ZrTiAs (No. 139)
functional: r2SCAN
energy above the ground-state hull: 0.0 meV per atom
atomization energy per atom: 5.51 eV atom⁻¹
DOS at EF: 0.46 per eV per atom
γ_band: 3.27 mJ/(mol K²)
calculated density: 6.69 g/cc

filled skutterudite LaFe4P12
functional: r2SCAN
energy above the ground-state hull: 0.0 meV per atom
atomization energy per atom: 4.28 eV atom⁻¹
DOS at EF: 0.41 per eV per atom
γ_band: 16.7 mJ/(mol K²)
calculated density: 5.13 g/cc
expt.: Sommerfeld coefficient = 52 mJ/(mol K²) (at low temperatures, by thermal-relaxation calorimetry, on a polycrystal), density = 5.08 g/cm³ (X-ray density, X-ray diffraction)